r2SCAN run on NaIr₂Ga₂ [P4/mbm] finished: E_hull = 0.0 meV per atom, cohesive energy of the solid = 4.60 eV atom⁻¹, density of states at the Fermi energy = 0.22 per eV per atom, Sommerfeld constant without mass enhancement = 2.60 mJ/(mol K²), ρ = 11.75 g/cc, ΔE_f with SOC = -0.380 eV atom⁻¹
r2SCAN run on V₃FeRu₂ [Cmmm] finished: E_hull = 68 meV per atom, cohesive energy of the solid = 5.45 eV atom⁻¹, density of states at the Fermi energy = 0.77 per eV per atom, Sommerfeld constant without mass enhancement = 10.92 mJ/(mol K²), ρ = 8.75 g/cc
r2SCAN run on La₂RhSi [P2₁/m] finished: E_hull = 35 meV per atom, cohesive energy of the solid = 5.31 eV atom⁻¹, density of states at the Fermi energy = 0.77 per eV per atom, Sommerfeld constant without mass enhancement = 7.28 mJ/(mol K²), ρ = 6.74 g/cc
r2SCAN+rVV10 run on V₂WSe₂S₄ [P3m1] finished: E_hull = 76 meV per atom, cohesive energy of the solid = 4.89 eV atom⁻¹, density of states at the Fermi energy = 0.18 per eV per atom, Sommerfeld constant without mass enhancement = 3.87 mJ/(mol K²), ρ = 5.48 g/cc, ΔE_f with SOC = -0.880 eV atom⁻¹
r2SCAN run on Y₅MgRu₄ [P4/mmm] finished: E_hull = 13 meV per atom, cohesive energy of the solid = 5.05 eV atom⁻¹, density of states at the Fermi energy = 0.57 per eV per atom, Sommerfeld constant without mass enhancement = 13.5 mJ/(mol K²), ρ = 6.79 g/cc
r2SCAN+rVV10 run on MnSnS₃ [Pnma] finished: E_hull = 93 meV per atom, cohesive energy of the solid = 3.89 eV atom⁻¹, density of states at the Fermi energy = 0.19 per eV per atom, Sommerfeld constant without mass enhancement = 2.25 mJ/(mol K²), ρ = 4.45 g/cc, ΔE_f with SOC = -0.657 eV atom⁻¹
r2SCAN run on Hf₃CoRhCuAl₃ [P6̄] finished: E_hull = 2 meV per atom, cohesive energy of the solid = 5.52 eV atom⁻¹, density of states at the Fermi energy = 0.22 per eV per atom, Sommerfeld constant without mass enhancement = 4.68 mJ/(mol K²), ρ = 9.67 g/cc, ΔE_f with SOC = -0.638 eV atom⁻¹
r2SCAN run on Ba5AgAu2 [I4/mcm] finished: E_hull = 24 meV per atom, cohesive energy of the solid = 2.95 eV atom⁻¹, density of states at the Fermi energy = 0.77 per eV per atom, Sommerfeld constant without mass enhancement = 14.56 mJ/(mol K²), ρ = 6.21 g/cc, ΔE_f with SOC = -0.468 eV atom⁻¹
r2SCAN run on LaSc₂Zn₆ [P6/mmm] finished: E_hull = 77 meV per atom, cohesive energy of the solid = 2.65 eV atom⁻¹, density of states at the Fermi energy = 0.60 per eV per atom, Sommerfeld constant without mass enhancement = 12.69 mJ/(mol K²), ρ = 6.07 g/cc
r2SCAN run on HfZrCuZn [F4̄3m] finished: E_hull = 89 meV per atom, cohesive energy of the solid = 4.52 eV atom⁻¹, density of states at the Fermi energy = 0.80 per eV per atom, Sommerfeld constant without mass enhancement = 7.52 mJ/(mol K²), ρ = 9.40 g/cc, ΔE_f with SOC = -0.161 eV atom⁻¹
r2SCAN run on La2Ni4Ga5 [Fmmm] finished: E_hull = 55 meV per atom, cohesive energy of the solid = 4.24 eV atom⁻¹, density of states at the Fermi energy = 0.43 per eV per atom, Sommerfeld constant without mass enhancement = 11.1 mJ/(mol K²), ρ = 7.58 g/cc
r2SCAN run on NbNi₂Pd₃ [Cmmm] finished: E_hull = 115 meV per atom, cohesive energy of the solid = 4.88 eV atom⁻¹, density of states at the Fermi energy = 0.73 per eV per atom, Sommerfeld constant without mass enhancement = 10.32 mJ/(mol K²), ρ = 10.59 g/cc
r2SCAN run on Th₃Pt₄Al₄ [Immm] finished: E_hull = 0.0 meV per atom, cohesive energy of the solid = 6.19 eV atom⁻¹, density of states at the Fermi energy = 0.58 per eV per atom, Sommerfeld constant without mass enhancement = 15.1 mJ/(mol K²), ρ = 11.92 g/cc, ΔE_f with SOC = -1.201 eV atom⁻¹
r2SCAN run on Sr₆NiZn [Amm2] finished: E_hull = 68 meV per atom, cohesive energy of the solid = 2.12 eV atom⁻¹, density of states at the Fermi energy = 0.82 per eV per atom, Sommerfeld constant without mass enhancement = 15.44 mJ/(mol K²), ρ = 3.00 g/cc
r2SCAN run on ordered IrSn₀.₂₅Si₀.₇₅ [Pm] finished: E_hull = 105 meV per atom, cohesive energy of the solid = 6.25 eV atom⁻¹, density of states at the Fermi energy = 0.48 per eV per atom, Sommerfeld constant without mass enhancement = 2.26 mJ/(mol K²), ρ = 12.97 g/cc, ΔE_f with SOC = -0.505 eV atom⁻¹
r2SCAN+rVV10 run on La₈GaSb₅ [I4̄] finished: E_hull = 8 meV per atom, cohesive energy of the solid = 4.84 eV atom⁻¹, density of states at the Fermi energy = 1.06 per eV per atom, Sommerfeld constant without mass enhancement = 34.9 mJ/(mol K²), ρ = 6.62 g/cc, ΔE_f with SOC = -1.213 eV atom⁻¹
r2SCAN run on PtIrO₄ [P2/m] finished: E_hull = 24 meV per atom, cohesive energy of the solid = 4.79 eV atom⁻¹, density of states at the Fermi energy = 0.25 per eV per atom, Sommerfeld constant without mass enhancement = 3.54 mJ/(mol K²), ρ = 11.65 g/cc, ΔE_f with SOC = -0.794 eV atom⁻¹
r2SCAN run on Fe2P-type Mn₂P [P6̄2m] finished: E_hull = 13 meV per atom, cohesive energy of the solid = 3.82 eV atom⁻¹, density of states at the Fermi energy = 0.48 per eV per atom, Sommerfeld constant without mass enhancement = 3.39 mJ/(mol K²), ρ = 6.26 g/cc; vs experimental value: Sommerfeld coefficient 23.7 mJ/(mol K²) (by adiabatic calorimetry), density 6.333 g/cm³ (X-ray)
r2SCAN run on HfTi₃Bi₃ [R3̄] finished: E_hull = 68 meV per atom, cohesive energy of the solid = 4.08 eV atom⁻¹, density of states at the Fermi energy = 0.44 per eV per atom, Sommerfeld constant without mass enhancement = 7.35 mJ/(mol K²), ρ = 9.31 g/cc, ΔE_f with SOC = -0.155 eV atom⁻¹
r2SCAN run on FeNiRhZn [F-43m] finished: E_hull = 26 meV per atom, cohesive energy of the solid = 4.32 eV atom⁻¹, density of states at the Fermi energy = 0.75 per eV per atom, Sommerfeld constant without mass enhancement = 7.12 mJ/(mol K²), ρ = 9.38 g/cc
r2SCAN run on Ni₉S₁₀ [P1̄] finished: E_hull = 39 meV per atom, cohesive energy of the solid = 4.21 eV atom⁻¹, density of states at the Fermi energy = 0.40 per eV per atom, Sommerfeld constant without mass enhancement = 17.9 mJ/(mol K²), ρ = 5.18 g/cc
r2SCAN run on BaPdAg [C2/m] finished: E_hull = 73 meV per atom, cohesive energy of the solid = 3.40 eV atom⁻¹, density of states at the Fermi energy = 0.43 per eV per atom, Sommerfeld constant without mass enhancement = 3.06 mJ/(mol K²), ρ = 7.23 g/cc
r2SCAN+rVV10 run on La4BiNS2 [Cmcm] finished: E_hull = 86 meV per atom, cohesive energy of the solid = 5.71 eV atom⁻¹, density of states at the Fermi energy = 0.45 per eV per atom, Sommerfeld constant without mass enhancement = 8.56 mJ/(mol K²), ρ = 6.38 g/cc, ΔE_f with SOC = -1.904 eV atom⁻¹
r2SCAN run on TiCuSi [Pnma] finished: E_hull = 0.0 meV per atom, cohesive energy of the solid = 4.99 eV atom⁻¹, density of states at the Fermi energy = 0.56 per eV per atom, Sommerfeld constant without mass enhancement = 3.96 mJ/(mol K²), ρ = 5.68 g/cc